## Cu$_{2}$ZnSiTe$_{4}$ (001)/cubic CdSe (100) stack
r2SCAN+rVV10 with HSE06 band edges results
valence band offset ΔE$_{v}$ (positive if lower in CdSe): 0.530 eV
conduction band offset ΔE$_{c}$ (positive if lower in CdSe): 0.0178 eV

## orthorhombic chromium trioxide (space group Pnma)
r2SCAN+rVV10 results
D$_{calc}$: 3.45 g/cc
energy above the convex hull of competing phases: 77 meV/atom
energy of cohesion: 4.70 eV atom⁻¹
lab value: CrO3 (orthorhombic, Ama2): density 2.81 g/cm³; CrO3 (rhombic, Ama2): cohesive energy 4.4911 eV per atom (0 K)

## monoclinic lanthanum metaborate (space group Cc)
HSE06 hybrid DFT results
calculated energy gap: 7.01 eV

## MgAl$_{2}$O$_{4}$ (111) covered by Tc (10$\bar{1}$1)
r2SCAN+rVV10 results
smallest cross-interface atomic separation: 2.14 Å
interfacial dipole energy: 3.74 eV

## amorphous Ge19Te43S38
r2SCAN+rVV10 results
remark: a learned potential made the glass; the alloy has partly unmixed
specific heat capacity in the harmonic approximation at 100 K: 0.201 J/(g K)
specific heat capacity in the harmonic approximation at 150 K: 0.241 J/(g K)
specific heat capacity in the harmonic approximation at 200 K: 0.264 J/(g K)
specific heat capacity in the harmonic approximation at 250 K: 0.277 J/(g K)
specific heat capacity in the harmonic approximation at 300 K: 0.286 J/(g K)
specific heat capacity in the harmonic approximation at 400 K: 0.295 J/(g K)

## USnCl6 (space group P-31c)
r2SCAN+U results
opposite-spin valence band edge below the VBM: 0.35 eV
spin splitting between the conduction band edges: 1.01 eV

## monoclinic RhSeBr (space group P2$_{1}$/m)
r2SCAN + spin-orbit coupling results
valence-band spin-splitting energy: 0.00 meV
valence-band linear Rashba/Dresselhaus spin-splitting coefficient: 0.00 eV Å
spin-orbit-induced spin splitting in the conduction band: 0.00 meV
CB spin-splitting coefficient α: 0.00 eV Å

## Sr3BiN (space group P63/mmc), at 300 K
r2SCAN+rVV10 results
κ$_{L}$ along a: 1.7 W/m-K
κ$_{L}$,b: 1.7 W/m-K
phonon thermal conductivity parallel to c: 6.4 W/m-K

## rhombohedral intermetallic Zr$_{2}$Ni$_{3}$Sn$_{2}$ (space group R3m)
r2SCAN meta-GGA results
Im ε$_{inter}$ at ħω = 0.5 eV: 28
Im ε$_{inter}$ at ħω = 0.75 eV: 29
Im ε$_{inter}$ at ħω = 1 eV: 21
Im ε$_{inter}$ at ħω = 1.25 eV: 16
Im ε$_{inter}$ at ħω = 1.5 eV: 19
Im ε$_{inter}$ at ħω = 2 eV: 17

## monoclinic intermetallic SrAg$_{3}$Sn (space group Cm)
r2SCAN meta-GGA results
ħω_p (intraband, unscreened): 3.96 eV
lowest bare plasma energy over all polarisations: 3.55 eV
lowest plasmon energy: 8.64 eV
plasmonic figure of merit −ε′/ε″ at 633 nm: 0.17
total solar absorptance of an opaque surface: 40 %
visible light transmittance of a 10 nm film: 22 %

## tetragonal Ti$_{5}$CuSb$_{2}$ (titanium copper antimonide) (space group I4/mcm), (110)-oriented surface, terminated by half a plane of Ti$_{2}$Sb$_{2}$ over 2 Ti
r2SCAN meta-GGA results
electron work function: 4.19 eV

## monoclinic RbNaPb$_{2}$SbAs (space group Cm)
r2SCAN0 results
mean atomic volume: 33.9 Å3/atom

## Sc3Cu2Ga7 (space group R-3m)
r2SCAN meta-GGA results
4p-projected electron count per Ga site in the occupied bands: 2.4
occupied Ga 4p band center relative to the Fermi level: -4.04 eV

## tetragonal Ca$_{4}$YTe$_{5}$ (calcium yttrium telluride) (space group I4/mmm)
r2SCAN+rVV10 results
shortest Y–Te bond length: 3.10 Å
shortest Ca–Te bond length: 3.14 Å

## rhombohedral indium fluoride (space group R$\bar{3}$c), (0001) plane strained biaxially by +1.5%
optB88-vdW results
mean atomic volume: 14.6 Å3/atom
lab value: unstrained InF3 (R-3c): volume 15.19 Å³/atom (diffraction)

## tetragonal Rb$_{2}$V$_{4}$O$_{9}$ (rubidium vanadium oxide) (space group P4$_{2}$/m)
r2SCAN+U results
energy above the convex hull: 0.0 meV/atom
D$_{calc}$: 3.61 g/cc